Task: estimate the r²SCAN result for Co₃Fe₃Si₂ (Pmmm).
Answer: permittivity at 633 nm (ε1) 5.4 and permittivity at 633 nm (ε2) 25

Task: estimate the PBEsol result for Cs2Mg2PAs (P4mm).
Answer: volume 29.0 Å³/atom

Q: What does HSE06 give for the (100) surface of Na3AuO2 (P42/mnm) (14.5 Å film)?
A: The surface ionization energy is 4.36 eV.

Task: estimate the r2SCAN+rVV10 result for a neutral H vacancy (site 1 of 3) in B₃CsH₈ (Cmcm) (72-atom supercell).
Answer: net spin moment of the cell 1 μB and largest spin moment on one atom 0.061 μB

Task: estimate the vdW-DF-cx result for the (11-20) surface of YCuS2 (P3m1) (7.7 Å film).
Answer: surface ionization energy 4.47 eV

Task: estimate the r2SCAN+rVV10 result for a film of Im3̄m Na(110) on I4/mmm ZrH₂(112), coincidence cell 4.
Answer: work of separation 0.995 J/m², shortest distance across 2.29 Å and contact potential -0.260 eV

Q: What does PBEsol give for ordered Cd₀.₂₅Hg₀.₇₅S (R3m)?
A: The elastic constant C44 is 13.90 GPa, the Poisson's ratio (Hill average) is 0.378, the longitudinal speed of sound in a polycrystal is 3.449 km/s, the transverse speed of sound in a polycrystal is 1.528 km/s and the elastic Debye temperature is 174.8 K.

Task: estimate the r²SCAN result for AuCu₄Pd₅ (P4/mmm).
Answer: absorption of a small sphere in water (400 to 700 nm) 19 μm²/μm³ and absorption of a small sphere in water (700 to 1350 nm) 5.1 μm²/μm³

Q: What does r²SCAN give for Cl₅K₂NOs (Pnma)?
A: The electrons per atom (filled shells, K 3p) is 6.0, the band centre from the valence band top (filled shells, K 3p) is -12.37 eV, the electrons per atom (filled shells, Os 5d) is 5.7, the band centre from the valence band top (filled shells, Os 5d) is -4.00 eV, the electrons per atom (filled shells, N 2p) is 3.3 and the band centre from the valence band top (filled shells, N 2p) is -4.04 eV.

Task: estimate the r²SCAN result for AcCmN2 (R-3m).
Answer: plasma frequency 0.83 eV, rms Fermi velocity 3.34 ×10⁵ m/s, resistivity times mean free path 264 ×10⁻¹⁶ Ω m², lowest plasma frequency 0.75 eV, highest plasma frequency 0.87 eV and resistivity times mean free path along best axis 242 ×10⁻¹⁶ Ω m²

Q: What does r²SCAN give for ordered CoGa₀.₅Al₀.₅ (P4/mmm)?
A: The mean spins with what they induce (Co) is 0.45 μB.

Q: What does r²SCAN give for Bi₃O₇Si (P6₃)?
A: The states at Fermi level with spin-orbit coupling is 0.26 per eV per atom.

Task: estimate the HSE06 result for Cu₂LuO₂ScTe₂ (P4mm).
Answer: lowest optical phonon at the zone centre (negative if imaginary) 42.11 cm⁻¹

Q: What does r2SCAN+rVV10 give for Ge₅Te₃ (P3̄m1)?
A: The volume is 26.9 Å³/atom.

Task: estimate the r²SCAN result for As₄Ca₃Ni₂Zn₂ (P3̄m1).
Answer: log moment slope with log volume 0.19 and hydrostatic bulk modulus 72.1 GPa

Q: What does HSE06 give for Bi vacancy in BiScTe3 (R3m)?
A: The transition level above valence band (0/-1) is 0.00 eV, the transition level below conduction band (0/-1) is 1.29 eV, the transition level above valence band (-1/-2) is 0.03 eV, the transition level below conduction band (-1/-2) is 1.26 eV, the transition level above valence band (-2/-3) is 0.07 eV and the transition level below conduction band (-2/-3) is 1.22 eV.

Task: estimate the r²SCAN result for Mg3PdAu4 (P4/mmm).
Answer: reflectance (450 nm) 66 %, reflectance (550 nm) 69 %, reflectance (633 nm) 76 % and reflectance (650 nm) 77 %

Q: What does r²SCAN give for a (110)-oriented surface of B1 FRb (terminated by half a plane of FRb, with FRb beneath)?
A: The surface energy is 0.31 J/m2.

Q: What does PBEsol give for a (112̄0)-oriented surface of Ag₂BaCaZn₂ (P3̄m1) (4.7 Å thick) (remark: doubtful)?
A: The density of states within about 0.2 eV of the Fermi level is 0.729 states/eV per atom.

Q: What does r²SCAN give for AgCr₄FeSe₈ (F4̄3m)?
A: The volume is 21.3 Å³/atom.

Task: estimate the r²SCAN result for Au₃La₄Ru (Pm).
Answer: unscreened plasma energy of free electrons 2.65 eV, least unscreened plasma energy over polarisations 2.43 eV, lowest plasmon 11.22 eV, plasmonic quality −ε1/ε2 at 633 nm 0.18, sunlight absorbed by an opaque piece 43 % and daylight through a 10 nm film 29 %

Task: estimate the r²SCAN result for In₂MgSn (P4mm).
Answer: colour CIELAB (L*) 95, colour CIELAB (a*) 0.00, colour CIELAB (b*) 0.00 and colour CIELAB (C*) 0.00

In experiments on unstrained BaF6Ir (R-3), the volume is 14.38 Å³/atom (293 K, diffraction).
Q: What does PBEsol give for BaF₆Ir (R3̄m) (-0.75% (112̄0) biaxial strain)?
A: The volume is 14.4 Å³/atom.

Task: estimate the r²SCAN result for Al₃Co₂Cu (P4/mmm) (remark: doubtful: the average over energy may be far from the value at the Fermi level itself, and can even change the other way).
Answer: density of states within about 0.4 eV of the Fermi level 0.374 states/eV per atom

Q: What does r2SCAN+U+rVV10 give for a (010)-oriented surface of Li₂Mo₂O₇ (C2/c)?
A: The surface energy is 0.43 J/m2.

Q: What does r²SCAN give for AgO₂₄P₆Sn₄ (P1̄)?
A: The effective density of valence states at 300 K is 2.2e+20 per cm³, the distance to the next valence band of its spin is 0.01 eV and the distance to the valence top of the other spin is 0.08 eV.

Q: What does r2SCAN+rVV10 give for amorphous Al-doped SiO₂ (6 cation % Al) (remark: a learned potential made the glass; the cells have voids)?
A: The harmonic heat capacity (500 K) is 0.972 J/(g K) and the harmonic heat capacity (600 K) is 1.04 J/(g K).

Task: estimate the mBEEF result for Au₂LaRh (I4/mmm).
Answer: density of states within about 0.2 eV of the Fermi level 0.198 states/eV per atom and mean Fermi velocity 6.464 10⁵ m/s

Task: estimate the PBEsol+D3(BJ) result for BaAlInO4 (P63) (remark: doubtful: the cell and its end members may not have kept one structure).
Answer: energy of mixing from BaAl2O4 and BaIn2O4 in the P6322 structure 2.965 meV/atom

Q: What does r²SCAN give for Nb2Ti2CN3 (P2/m) (on the lattice of Nb2Mo2CN3)?
A: The mean distance to the nearest neighbour is 2.170 Å and the mean distance from the Ti site to its 6 nearest neighbours is 2.190 Å.

Q: What does r2SCAN+rVV10 give for CsLiS₂Sn (C2/m)?
A: The field gradient Vzz (Cs) is 6.06 ×10²¹ V/m², the field gradient's asymmetry (Cs) is 0.46, the quadrupole coupling size (Cs) is 0.503 MHz, the highest NQR line (Cs) is 0.105 MHz, the field gradient Vzz (Li) is 0.046 ×10²¹ V/m² and the field gradient's asymmetry (Li) is 0.55.

Q: What does PBEsol give for Ag₂CdCe (Fm3̄m)?
A: The formation energy is -0.13 eV/atom.